the Hubbard-I limit (on PBEsol, with multiplets scaled to measurement) predicts that Eu1 I1 O1 (space group No. 129) has a CT energy (filled bands → 4f) of 2.5 eV and a Ln valence from DFT+Hubbard-I of 3.